First-principles data

Q: What does GGA-PBE give for β-digallium triselenide?
A: The computed least direct gap is 1.05 eV.
In the lab, Ga2Se3 (Cc) shows a band gap of 1.98 eV (β, 300 K, electrical).

Q: What does r²SCAN give for Li2MnOS (Pmma)?
A: The computed least direct gap is 1.49 eV.

Q: What does HSE give for Ta4O7Cl5 (Cmmm, #65)?
A: The computed least direct gap is 1.85 eV.

Task: estimate the HSE result for Li2ZrMoO6 (R3).
Answer: computed least direct gap 4.15 eV

Q: What does HSE give for Lu2Pm4O9 (Cm, #8) (remark: 4f levels left out)?
A: The computed least direct gap is 5.33 eV.

Q: What does r²SCAN+rVV10 give for Ag3CsSe2 (C2/m, #12)?
A: The computed least direct gap is 0.48 eV.

Task: estimate the HSE result for lanthanum tantalum oxynitride (I2_12_12_1, #24).
Answer: computed least direct gap 2.05 eV
When LaTaON2 (alloy, Imma) is measured, the band gap is 2.0 eV (optical measurement).

Task: estimate the HSE result for paraelectric barium monoaluminate.
Answer: computed least direct gap 5.76 eV, density 4.06 g/cm³ and energy above competing phases -28 meV/atom
In the lab, BaAl2O4 (P63) shows a band gap of 5.8 eV (approximate) and a density of 3.99 g/cm³.

Task: estimate the HSE result for NaCo2O4H (P2_1/m, #11).
Answer: computed least direct gap 4.15 eV

Q: What does HSE give for Ba2PCl (R-3m, #166)?
A: The computed least direct gap is 1.90 eV.

Q: What does r²SCAN+rVV10 give for MgZn(OH)4 (P-3m1)?
A: The computed least direct gap is 3.75 eV.

Q: What does HSE06+D3 give for HgHCO3 (P-1)?
A: The computed least direct gap is 4.81 eV, the density is 5.20 g/cm³ and the energy above competing phases is -25 meV/atom.

Task: estimate the HSE result for Be2BaN2 (I4/mcm, #140).
Answer: computed least direct gap 2.38 eV

Task: estimate the HSE result for indium oxychloride (Pmmn, #59).
Answer: computed least direct gap 4.10 eV

Task: estimate the r²SCAN+rVV10 result for SnNa2As2 (Cmc2_1, #36).
Answer: computed least direct gap 0.12 eV

Q: What does GGA-PBE give for HfZnKF7 (Cmcm, #63)?
A: The computed least direct gap is 5.57 eV.

Q: What does HSE give for gamma-CuI (F-43m)?
A: The computed least direct gap is 2.67 eV.
As measured, it has a band gap of 3.1 eV (zincblende).

Task: estimate the r²SCAN result for TlNaS2 (R-3m, #166).
Answer: computed least direct gap 1.22 eV

Task: estimate the HSE result for Ti2LaLiO6 (C2/m, #12).
Answer: computed least direct gap 4.80 eV

Task: estimate the HSE result for CaBe2Cl6 (Cm).
Answer: computed least direct gap 6.34 eV

Q: What does r²SCAN+U give for lithium manganate (Imma, #74)?
A: The computed least direct gap is 1.17 eV.
Experiment gives LiMn2O4 (Fd-3m) a band gap of 1.2 eV.

Task: estimate the HSE result for yttrium oxide sulfide (P6_3/mmc, #194).
Answer: computed least direct gap 4.12 eV

Q: What does r²SCAN give for ZrSc2O5 (Cmcm, #63)?
A: The computed least direct gap is 5.14 eV.

Q: What does HSE give for SrMgBe2H8 (P-3)?
A: The computed least direct gap is 5.76 eV.

Q: What does HSE give for La2LiNaS4 (R-3m, #166)?
A: The computed least direct gap is 3.53 eV.

Task: estimate the r²SCAN+rVV10 result for α-cobalt diiodide (P-3m1, #164).
Answer: computed least direct gap 1.07 eV

Task: estimate the HSE result for Mg7HgTa4O18 (P3).
Answer: computed least direct gap 4.86 eV

Q: What does HSE give for BeMg5P4 (P-3m1, #164)?
A: The computed least direct gap is 1.45 eV.

Task: estimate the HSE result for Ga2Li2KCs3F12 (P-4m2, #115).
Answer: computed least direct gap 8.47 eV

Task: estimate the r²SCAN+U result for GaFeBeO4 (P2_1/m, #11).
Answer: computed least direct gap 3.07 eV

Task: estimate the HSE result for K2SrCoH5 (I4mm).
Answer: computed least direct gap 0.78 eV

Task: estimate the HSE result for SnCu2Cs2Se4 (C222, #21).
Answer: computed least direct gap 1.85 eV, density 5.04 g/cm³ and energy above competing phases 51 meV/atom